Simulation summary

We ran r2SCAN+rVV10 on C8H10O8 (P21/c) and found that its average volume per atom is 8.5 Å^3/atom. When Ag2CuCdBr6 (P1) is calculated with r2SCAN+rVV10, the average volume per atom is 25.8 Å^3/atom. We ran MACE-MPA-0 (machine-learned potential) on LaSn (Cmcm) and found that its average volume per atom is 32.2 Å^3/atom. We ran HISS on Ti3MoC4 (I4/mmm) and found that its average volume per atom is 9.8 Å^3/atom. We ran DFT-HSE06 on Al4Se3STe2 (Cm) and found that its average volume per atom is 28.1 Å^3/atom. As measured, CrI2 (Cmc21) has a volume of 33.43 Å³/atom (diffraction). We ran r2SCAN+rVV10 on chromous iodide (CrI2) (I41/amd) and found that its average volume per atom is 33.2 Å^3/atom. We ran DFT-PBEsol on KTlO2 (R-3m) and found that its average volume per atom is 15.6 Å^3/atom. We ran r2SCAN+U on Np2ClF6 (Immm) and found that its average volume per atom is 15.6 Å^3/atom. We ran DFT-r2SCAN on Y2Ni5Zn5 (Pmmm) and found that its average volume per atom is 14.7 Å^3/atom. When beryllium telluride (BeTe) (F-43m) ((111) in-plane biaxial strain of +1.5%) is calculated with DFT-PBEsol, the average volume per atom is 22.5 Å^3/atom. When Li14Cr2N8H (P-3) is calculated with DFT-r2SCAN, the average volume per atom is 9.5 Å^3/atom. When LiCuGe (P4/nmm) is calculated with DFT-r2SCAN, the average volume per atom is 15.8 Å^3/atom. As measured, unstrained Si (Ia-3) has a volume of 18.26 Å³/atom (diffraction). When Si (Ia-3) (+1.5% biaxial strain in the (110) plane) is calculated with spline MEAM (force field), the average volume per atom is 17.4 Å^3/atom. We ran PET-MAD-S 1.6 (machine-learned potential) on CsNa2VO4 (I-42m) and found that its average volume per atom is 16.6 Å^3/atom. We ran DFT-r2SCAN on Zr2PtGa3 (Fmmm) and found that its average volume per atom is 17.5 Å^3/atom. When In4AlPAs4 (Imm2) (4.5 GPa) is calculated with DFT-PBEsol, the average volume per atom is 24.8 Å^3/atom. When KTl3Zn2B4O10 (P-1) is calculated with DFT-r2SCAN, the average volume per atom is 15.3 Å^3/atom. We ran r2SCAN+rVV10 on Si2BAs (I-42d) and found that its average volume per atom is 16.1 Å^3/atom. When Sr2CO4 (Pnma) is calculated with DFT-r2SCAN, the average volume per atom is 12.0 Å^3/atom. When SrSnHgO2I2 (Cm) is calculated with DFT-r2SCAN, the average volume per atom is 25.9 Å^3/atom. When ordered Zr5Mo0.5W0.5 (P-1) is calculated with DFT-r2SCAN, the average volume per atom is 21.9 Å^3/atom. We ran DFT-PBEsol on HfZr2PbO8 (I-42m) and found that its average volume per atom is 11.5 Å^3/atom. We ran DFT-r2SCAN on Ni2Sb (P-3m1) and found that its average volume per atom is 16.9 Å^3/atom. We ran r2SCAN+rVV10 on C10H20O2Si (P-1) and found that its average volume per atom is 7.8 Å^3/atom. We ran DFT (LDA) on CaPdAlSi2 (I-4m2) and found that its average volume per atom is 16.8 Å^3/atom. We ran DFT-PBEsol on Ga2BP3 (Cm) and found that its average volume per atom is 16.9 Å^3/atom. We ran r2SCANh on Hg8Zn7TiO16 (C2/m) and found that its average volume per atom is 13.4 Å^3/atom. When ScMnCoB2 (I-4m2) is calculated with DFT-r2SCAN, the average volume per atom is 10.6 Å^3/atom. We ran DFT-r2SCAN on V9S8 (P1) and found that its average volume per atom is 16.5 Å^3/atom. We ran DFT-r2SCAN on Nb3Co2Mo2 (R-3m) and found that its average volume per atom is 15.3 Å^3/atom. Experiment gives ZrSiS (P4/nmm) a volume of 16.86 Å³/atom (diffraction). When zirconium silicon sulfide (ZrSiS) (P4/nmm) is calculated with r2SCAN, at 300 K with vibrations, the average volume per atom is 17.3 Å^3/atom. In experiments on BaMoO4 (I41/a), the volume is 16.67 Å³/atom (298 K, diffraction). When scheelite-type barium molybdate(VI) (I41/a) is calculated with DFT-PBEsol, the average volume per atom is 16.3 Å^3/atom.